crystal & symmetry & case & functional & remark & result & experimental value \\
\hline
LiNiO₂ & P2₁/c, No. 14 & u: 12.0, double counting: following, kelvin: 600 & PBEsol+DMFT at 600 K with U = 12 eV, paramagnetic & - & DMFT gap in the paramagnetic phase 0.0 eV; largest long-lived local moment of the paramagnet along a single axis from dynamical mean-field theory 1.0 μB; largest equal-time local moment ⟨m_z²⟩^(1/2) from dynamical mean-field theory (DMFT) 1.40 μB & LiNiO2 (R-3m): band gap 0.4 eV (powder) \\
Cu₂FeVO₄ & P2/m, No. 10 & - & r2SCAN+U & - & mean atomic volume 11.3 Å³/atom & - \\
NiAs-type PdSb & - & - & PBEsol & without LO-TO splitting & highest optical phonon frequency at Γ 206 cm⁻¹ & - \\
GaSe & C2/m & - & r2SCAN+rVV10 & - & mean atomic volume 26.1 Å³/atom & GaSe (P63/mmc): volume 24.13 Å³/atom (diffraction) \\
AgScS₂ & Pnma, No. 62 & - & r2SCAN with independent particles and HSE06's gap, where absorption reaches 1 per μm & by direct transitions alone, 0.33 eV above the indirect gap & absorption onset (α = 1 μm⁻¹) 2.69 eV & - \\
half-Heusler HfPtGe & - & +2.4% strain applied along the [001] axis & PBEsol on HSE06 bands + spin-orbit coupling & - & electron mobility (directional average, 300 K) 66.59 cm²/Vs; μ_e along the stress axis at room temperature 75.97 cm²/Vs; average electron mobility perpendicular to the stress at room temperature 61.90 cm²/Vs; 300 K hole mobility μ_p, avg. over crystal directions 265.8 cm²/Vs; hole mobility parallel to the applied stress at room temperature 236.0 cm²/Vs; mean hole mobility transverse to the applied stress at room temperature 280.6 cm²/Vs & - \\
ZrNI & R-3m & - & r2SCAN & - & hole effective mass in the heaviest direction 2.38 m₀; energy separation between the highest and second-highest valence bands at the VBM k-point 0.00 eV; minimum CB to CB+1 separation ΔE_min around the CBM 1.22 eV; minimum splitting between the top two valence bands near the VBM 0.00 eV; limited conduction-band density-of-states mass m_d from r²SCAN 1.12 m₀ & - \\
AlB2-type NbB2 & P6/mmm & +2% uniaxial strain along [11-20] & PBEsol & - & frequency of the lowest Γ-point optical mode (negative values denote imaginary frequencies) 412.7 cm⁻¹; dimensionless electron–phonon coupling λ_el-ph 0.663; electronic mean free path at room temperature 7.943 nm & unstrained NbB2 (P6/mmm): electron–phonon coupling constant 0.36 (polycrystal, by McMillan's formula, McMillan formula from calorimetric Tc and Debye temperature) \\
Ti2VH6 & P-3m1 & - & PBE & - & density 4.11 g cm⁻³; formation energy with respect to competing phases 5 meV per atom; cohesive energy per atom 3.68 eV/atom; DOS at the Fermi level 0.52 per eV per atom & - \\
RhBe2Zn & Fm-3m & - & r2SCAN & - & mean atomic volume 10.6 Å³/atom & - \\
WTeO₆ & R3̄, No. 148 & - & r2SCAN & - & mean atomic volume 12.2 Å³/atom & - \\
gamma-SnF2 & P41212 & - & r2SCAN+rVV10, at 0 K, by one route & - & P_s 0.0 μC/cm² & - \\
RbAlF₄ & P4/mbm, No. 127 & - & HSE06 & - & computed direct band gap 9.66 eV & - \\
LiCa₂CuSb₄ & Pm, No. 6 & - & r2SCAN+rVV10, from the optical spectrum & - & plasma frequency of the Drude term 3.52 eV & - \\
Co₂V₂O₇ & C2/m, No. 12 & - & r2SCAN+U & - & mean atomic volume 11.5 Å³/atom & Co2V2O7 (P21/c): volume 11.71 Å³/atom (diffraction) \\
CaC₆ & Cmcm, No. 63 & - & r2SCAN & - & magnetic moment 0.00 Bohr magnetons per atom & - \\
CsSrI₃ & Pnma, No. 62 & - & r2SCAN & - & heat of formation -1.91 eV/atom & - \\
Rb₂ThI₄Cl₂ & I4/mmm, No. 139 & - & r2SCAN+rVV10 & - & density 4.40 g cm⁻³; cohesive energy per atom 3.69 eV/atom & - \\
Zr₄BeC₄ & P3m1, No. 156 & - & r2SCAN & - & density 6.36 g cm⁻³; formation energy with respect to competing phases 32 meV per atom; cohesive energy per atom 7.21 eV/atom; DOS at the Fermi level 0.16 per eV per atom & - \\
PbMgSc₂O₅ & Cmcm, No. 63 & - & HSE06 & - & computed direct band gap 4.59 eV & - \\
Ca₃Ga₂N₄ & C2/c, No. 15 & - & r2SCAN+rVV10, averaged at 300 K & - & average effective mass of holes 0.78 m₀ & - \\
ThPt & Pm-3m & (210) surface & PBE & perhaps lowered by a distortion & surface energy per unit area 1.00 J/m^2 & - \\
Heusler Fe₂TiSn & - & - & r2SCAN+rVV10 & - & density 8.11 g cm⁻³; formation energy with respect to competing phases 60 meV per atom; cohesive energy per atom 4.70 eV/atom; DOS at the Fermi level 0.56 per eV per atom & - \\
ZnInGaSe₄ & I4̄, No. 82 & - & PBEsol & doubtful & ε(0) 11.6 & - \\